{"compound": "ordered FeAs0.5Sb0.5", "space_group": "Amm2", "system": "biaxial ε∥ = +3%, (001) plane", "method": "PBEsol", "mean density of states in a window of roughly ±0.4 eV centred on EF [states/eV per atom]": 1.029, "near-EF spin polarization [%]": -40.17, "largest local spin magnetic moment μ_spin [Bohr magnetons]": 1.475, "energy difference ΔE with respect to the unstrained lattice [meV atom⁻¹]": 17.98, "mean in-plane stress (negative in compression) [GPa]": 6.229}
{"compound": "α-Ca", "system": "under an applied pressure of 6 GPa", "experiment": "Ca (Fm-3m) at ambient pressure: band gap = 0 eV (a metal, no gap)", "method": "LDA", "theoretical band gap [eV]": 0.00}
{"compound": "TaSiC2", "space_group": "P3m1", "method": "MACE-MPA-0 (machine-learned potential)", "compression modulus [GPa]": 169}
{"compound": "willemite-II Si3N4", "space_group": "I-43d", "system": "neutral Si vacancy, 28-atom cell", "experiment": "undoped Si3N4 (amorphous): band gap = 5.0 eV (298 K)", "method": "HSE06", "theoretical widest DOS gap near the Fermi level EF [eV]": 3.151, "theoretical occupied-unoccupied gap [eV]": 1.404, "total magnetic moment per cell [Bohr magnetons]": 4, "largest local spin magnetic moment μ_spin [Bohr magnetons]": 0.521}
{"compound": "ordered Li3Ge0.5Si0.5", "space_group": "Imma", "method": "r2SCAN", "mass density [g/cc]": 1.97, "energy above the lowest-energy combination of other phases [meV atom⁻¹]": 55, "atomization energy per atom [eV per atom]": 2.53, "Fermi-level density of states [per eV per atom]": 0.20}
{"compound": "BaHgGeSe4", "space_group": "Ama2", "experiment": "volume = 29.65 Å³/atom (153 K, diffraction)", "method": "PBE", "volume per atom [Å³ per atom]": 31.5}
{"compound": "In2TeSe2", "space_group": "R3m", "method": "HSE06", "theoretical band gap [eV]": 1.58}
{"compound": "intermetallic LaNi3Zn2", "space_group": "P6/mmm", "method": "PBEsol+DMFT at 600 K with a fixed double counting", "spectral weight on magnetic ions normalised to the total at the poorer edge of the DMFT energy gap, assigned 0 if there is no gap or a broad band sets it [%]": 0.0}
{"compound": "Si6Ge5Sn", "space_group": "P3m1", "system": "neutral v_{Ge} center (site 4 of 5), calculated in a cell of 36 atoms", "method": "PBEsol", "mean outward displacement of first-shell atoms from the defect site [Å]": -0.599, "maximum displacement of a host atom from its unrelaxed position [Å]": 2.313}
{"compound": "hcp Re", "space_group": "P63/mmc", "system": "+3% biaxial strain in the (10-10) plane, other dimensions held", "method": "PET-MAD-S 1.6 (machine-learned potential)", "lowest optical phonon frequency at Γ (imaginary shown as negative) [cm⁻¹]": 91.29}
{"compound": "beryllium zirconium nitride (BeZrN2)", "space_group": "P3m1", "method": "PBE", "theoretical band gap [eV]": 1.93}
{"compound": "In4Te2SeS", "space_group": "Pm", "system": "2D sheet, number of layers: 1", "method": "vdW-DF", "remark": "doubtful: it includes the strain energy of another functional's geometry", "formation enthalpy [eV per atom]": -0.38}
{"compound": "strontium zinc arsenide (SrZn2As2)", "space_group": "P-3m1", "method": "PBEsol", "lowest optical phonon frequency at Γ (imaginary shown as negative) [cm⁻¹]": 57.22, "orientation-averaged phonon thermal conductivity at 300 K [W/m·K]": 5.093, "phonon thermal conductivity perpendicular to the c-axis at 300 K [W/m·K]": 6.057, "c-axis lattice thermal conductivity at 300 K [W/m·K]": 3.165, "isotropic average of the lattice thermal conductivity tensor at 300 K in the absence of isotopic disorder [W/m·K]": 5.138}
{"compound": "rubidium magnesium zinc bromide (Rb2MgZnBr6)", "space_group": "P4/m", "method": "PBEsol", "formation enthalpy [eV per atom]": -1.37}
{"compound": "intermetallic KBaHgBi", "space_group": "F-43m", "method": "r2SCAN", "mass density [g/cc]": 6.54, "energy above the lowest-energy combination of other phases [meV atom⁻¹]": -23, "atomization energy per atom [eV per atom]": 2.17}
{"compound": "Cs2SiI6", "space_group": "Fm-3m", "method": "r2SCAN+rVV10", "formation enthalpy [eV per atom]": -0.97}